Experimental results

- Ca2H2S2O9 (C2, Z = 6, diffraction): volume of the unit cell (lab-measured) 1058 Å³
- Nb2Bi2PbO9 (Cmc21, 56 atoms per cell, diffraction): volume of the unit cell (lab-measured) 772 Å³
- HoFeO3 (orthorhombic perovskite, Pnma, Z = 4, 7 K, Pnma setting, powder X-ray diffraction): volume of the unit cell (lab-measured) 223 Å³
- BaRhO3 (P63/mmc, Z = 4, diffraction): volume of the unit cell (lab-measured) 275.5 Å³
- PbTiO3 (cubic perovskite, Pm-3m, Z = 1, cubic phase): volume of the unit cell (lab-measured) 62.29 Å³
- Al12Mg17 (alpha-Mn type, I-43m, Z = 2): volume of the unit cell (lab-measured) 1158 Å³
- TmAuGe (P63mc, 6 atoms per cell, X-ray diffraction): volume of the unit cell (lab-measured) 119.6 Å³
- ThO2 (Fm-3m, 12 atoms per cell): volume of the unit cell (lab-measured) 175.6 Å³